Computed values

Formula; Space group; System; experiment; Functional; Remark; Result
Cr1 F6 In1 Sn1; P3m1, no. 156; -; -; r2SCAN+U+rVV10; -; electron band mass 1.70 m₀
Pt3 Zn7; C2/m, no. 12; -; -; r2SCAN meta-GGA; -; "mean Bader charge on platinum atoms -0.97 e; mean Bader charge on zinc atoms 0.42 e"
Ag1 K2 Li1 Se1 Te1; I2_12_12_1, no. 24; -; -; r2SCAN meta-GGA; -; minimum optical phonon frequency ω_min at the Γ point (imaginary modes negative) 47.17 cm-1
GeBi2Te4 on Bi2Te2Se; -; -; -; r2SCAN+rVV10; -; "areal binding energy 14.52 meV Å⁻²; van der Waals gap 3.588 Å"
B3 Ga2 N5; Cm, no. 8; -; -; r2SCAN meta-GGA; doubtful; harmonic mean of the directional hole effective masses 0.632 m₀
Bi2 Fe4 O9; Pbam, no. 55; -; highest zone-centre phonon = 812 cm⁻¹ (FTIR powder absorption); r2SCAN+U; without LO-TO splitting; highest optical phonon frequency at Γ 821 cm-1
Co1 Li2 O8 S2; P2_1/c, no. 14; absolute temperature 300 K; -; r2SCAN+U; -; "lattice contribution to the thermal conductivity parallel to a 3.7 W/(m K); lattice thermal conductivity along the b axis 2.6 W/(m K); κ_lat (c axis) 3.5 W/(m K)"
Ag1 Cu1 F5; Cmcm, no. 63; -; -; r2SCAN+rVV10; has imaginary modes; largest imaginary phonon frequency -44 cm-1